DFT results

BaPa4O10 (R-3m) | hybrid DFT (HSE06) | calculated smallest direct gap 0.75 eV
Sm2Ti2O7 (Fd-3m) | GW (G0W0@r²SCAN) (remark: 4f levels left out) | calculated smallest direct gap 4.79 eV | QP weight at the VBM 0.74 | QP weight at the CBM 0.73; vs expt.: band gap = 3.5 eV
realgar (As₄S₄) | hybrid DFT (HSE06) | calculated smallest direct gap 2.68 eV
Br2O5 (P21/c) | hybrid DFT (HSE06) | calculated smallest direct gap 3.73 eV
CuP₂O₆ (C2/c) | DFT (r2SCAN) | calculated smallest direct gap 2.21 eV
Ba2AsP (Cm) | hybrid DFT (HSE06) | calculated smallest direct gap 0.42 eV | calculated band gap in the presence of spin-orbit coupling 0.42 eV | calculated direct band gap with SOC 0.43 eV
BiNbO₄ (C2/c) | hybrid DFT (HSE06) | calculated smallest direct gap 3.81 eV; vs expt.: BiNbO4 (P-1): band gap = 3.36 eV (powder, diffuse reflectance)
Li₃MgFe₄As₄ (Pmm2) | DFT (r2SCAN) | calculated smallest direct gap 0.36 eV | calculated band gap in the presence of spin-orbit coupling 0.18 eV